According to DFT (PBEsol), orthorhombic tridymite (SiO2) (C2221) has a total (electronic + ionic) dielectric constant of 4.0. In experiments on SiO2 (amorphous, quartz glass), the static permittivity is 3.8.

According to r2SCAN meta-GGA, Rb3LuGe3O9 (C2221, no. 20) has a total (electronic + ionic) dielectric constant of 7.8.

At the r2SCAN meta-GGA level, KIr(SO4)2 (C2/m) shows a total (electronic + ionic) dielectric constant of 6.0.

According to DFT (PBEsol), Sr2ZnP2 (I4/mmm, no. 139) (remark: doubtful) has a total (electronic + ionic) dielectric constant of 13.6.

According to DFT (PBEsol), HfZr3O8 (P-42m, no. 111) has a total (electronic + ionic) dielectric constant of 54.1.

According to DFT (PBE), SiC7 (P-43m) (+2% biaxial strain in the (001) plane) has a total (electronic + ionic) dielectric constant of 7.2.

According to r2SCAN meta-GGA, antimony selenoiodide (P3m1, no. 156) has a total (electronic + ionic) dielectric constant of 41.5.

At the DFT (PBEsol) level, Ga3AlIn2N6 (P31m) (remark: doubtful) shows a total (electronic + ionic) dielectric constant of 11.4.

According to r2SCAN meta-GGA, cubic strontium fluoride (Fm-3m, no. 225) has a total (electronic + ionic) dielectric constant of 6.6. Experimentally, SrF2 (Fm-3m) has a static permittivity of 6.2.

According to r2SCAN meta-GGA, hexagonal gallium phosphide ((0001)-plane biaxial strain: +1.5%, cell clamped out of plane) has a total (electronic + ionic) dielectric constant of 11.4. Experimentally, unstrained GaP (zincblende, F-43m) has a static permittivity of 11.1 (300 K).

According to r²SCAN+rVV10, TlCuThSe3 (Cmcm) has a total (electronic + ionic) dielectric constant of 18.6.

At the DFT (PBEsol) level, SnSi3O8 (C2, no. 5) shows a total (electronic + ionic) dielectric constant of 4.8.

At the r2SCAN meta-GGA level, RuSeS (P213, no. 198) shows a total (electronic + ionic) dielectric constant of 19.3.

According to DFT (PBEsol), Sc2InAlN4 (Pmmm, no. 47) (at p = 15 GPa) (remark: doubtful) has a total (electronic + ionic) dielectric constant of 47.5.

According to r2SCAN meta-GGA, anti-CdCl2-type cesium oxide (+2.4% equibiaxial strain in (0001)) has a total (electronic + ionic) dielectric constant of 11.5.

According to r2SCAN meta-GGA, Ba2LaNbO6 (C2/m, no. 12) has a total (electronic + ionic) dielectric constant of 47.7. Experimentally, Ba2LaNbO6 (C2/m) has a static permittivity of 45 (Hakki-Coleman resonator).